ScZrCoCu in F-43m by r2SCAN → volume 16.6 Å³ per atom
La2ScSb2 in P4/mbm by r²SCAN+rVV10 → volume 30.0 Å³ per atom
KErS2 in R-3m by r2SCAN (remark: not the ground state) → volume 25.4 Å³ per atom [expt.: volume = 25.17 Å³/atom (296 K, diffraction)]
FeNiF6 in R-3 by PBEsol → volume 11.9 Å³ per atom
Bi2Sb2Po3Se3 in R3m by r²SCAN+rVV10 → volume 31.7 Å³ per atom
CaSF in I4/mmm by r2SCAN → volume 17.7 Å³ per atom
Ta2V2Si4As3P in I4mm by HSE06 → volume 14.7 Å³ per atom
TiNb11 in Cmmm, -2% uniaxial strain along [100] by HSE06 → volume 17.7 Å³ per atom
SrRuIrAs2 in I-4m2 by r²SCAN+SOC → volume 20.2 Å³ per atom
K3OBr in Pm-3m by r2SCAN → volume 28.0 Å³ per atom
Sc4Se in Cmce by TM → volume 24.1 Å³ per atom
Zr2CuAs in Amm2 by r2SCAN → volume 18.0 Å³ per atom
Ca2MgPd2 in Immm, +2.4% biaxial strain in the (001) plane by r2SCAN → volume 23.2 Å³ per atom
MgSeO3 in Pnma by r2SCAN → volume 11.4 Å³ per atom
Sr2Ta2O7 in Cmc21 by r2SCAN → volume 14.0 Å³ per atom [expt.: volume = 13.84 Å³/atom (diffraction)]
AlSBr in Pmn21 by r²SCAN+D4 → volume 25.8 Å³ per atom